Au substituting for Pt (site 3 of 3) in PuPt5 [Cm] (1 in 30) was studied in PBEsol, where its lattice parameter a equals 9.090 Å, its b equals 5.252 Å, its unit cell dimension c equals 5.257 Å, its average nearest-neighbor distance at the 6-coordinate dopant site equals 2.654 Å and its lattice volume change on a per-atom basis equals 0.375 %.
Within r2SCAN+D3(BJ), a C atom occupying a Si lattice site in 1T-silicon ditelluride [P-3m1] (1 in 9) is found to have a lattice parameter a of 3.768 Å, a unit cell dimension c of 6.656 Å, an average nearest-neighbor distance at the 6-coordinate dopant site of 2.937 Å and a lattice volume change on a per-atom basis of -1.843 %.
Zr₂SiAsTe₂ [P-4m2] (+1.5% biaxial strain in the (001) plane) was studied in r2SCAN+D3(BJ), where its lattice parameter a equals 3.784 Å, its unit cell dimension c equals 9.790 Å, its crystal density equals 6.406 g cm⁻³, its mean NN distance equals 2.820 Å, its minimum first-shell distance around Zr equals 2.795 Å and its distance from Zr to its farthest first-shell neighbor equals 2.989 Å.
chalcopyrite-type zinc silicon diphosphide was studied in LDA, where its lattice parameter a equals 5.306 Å and its unit cell dimension c equals 10.379 Å. Experiment gives ZnSiP2 (I-42d) a = 5.4, c = 10.44 Å.
Within r2SCAN, antifluorite dimagnesium germanide [Fm-3m] is found to have a lattice parameter a of 6.367 Å, a crystal density of 3.120 g cm⁻³, a mean NN distance of 2.757 Å and a shortest interatomic distance d_min of 2.757 Å. Experimentally, Mg2Ge (Fm-3m) has a = 6.39 Å and a density of 3.08 g/cm³ (antifluorite).
C16H10HgN4O2 [P-1] (at 4 GPa) was studied in r2SCAN+D3(BJ), where its lattice parameter a equals 4.454 Å, its b equals 6.738 Å, its unit cell dimension c equals 10.62 Å, its crystal density equals 2.817 g cm⁻³, its mean NN distance equals 1.194 Å and its minimum first-shell distance around Hg equals 2.036 Å. Experimentally, C16H10HgN4O2 (P-1) has a = 4.555, b = 7.537, c = 10.635 Å (single crystal, 85 K, single-crystal X-ray diffraction, on the paper's own axes).
AgErTe₂ [R-3m] was studied in PBEsol (remark: doubtful), where its lattice parameter a equals 4.365 Å.
Within r2SCAN, La₄RhIn [C2/c] is found to have a lattice parameter a of 9.019 Å, a b of 14.63 Å, a unit cell dimension c of 6.256 Å, a crystal density of 6.871 g cm⁻³, a mean NN distance of 3.035 Å and a cell angle beta (conventional cell) of 115.1 degrees.
LiCuAl2Se4 [I-4] was studied in HSE06, where its lattice parameter a equals 5.717 Å, its unit cell dimension c equals 10.95 Å, its crystal density equals 4.088 g cm⁻³, its mean NN distance equals 2.417 Å and its average nearest-neighbor distance around Se (CN = 4) equals 2.442 Å.
Within PBE+D3, magnesium tetraboride (MgB₄) [Pnma] is found to have a lattice parameter a of 5.411 Å, a b of 4.360 Å and a unit cell dimension c of 7.374 Å. As measured, it has a = 5.464, b = 4.428, c = 7.472 Å (diffraction, on the paper's own axes).
Within r2SCAN, InGa₆P₃As₄ [R3m] (+2% biaxial strain in the (0001) plane) is found to have a lattice parameter a of 4.067 Å, a unit cell dimension c of 67.85 Å, a crystal density of 4.745 g cm⁻³, a mean NN distance of 2.421 Å, a minimum first-shell distance around P of 2.353 Å and a distance from P to its farthest first-shell neighbor of 2.519 Å.
SmB₅C [P4mm] (-0.5% biaxial strain in the (001) plane) was studied in PBEsol, where its lattice parameter a equals 4.107 Å, its unit cell dimension c equals 3.898 Å, its crystal density equals 5.464 g cm⁻³, its mean NN distance equals 1.786 Å, its minimum first-shell distance around C equals 1.539 Å and its distance from C to its farthest first-shell neighbor equals 1.668 Å.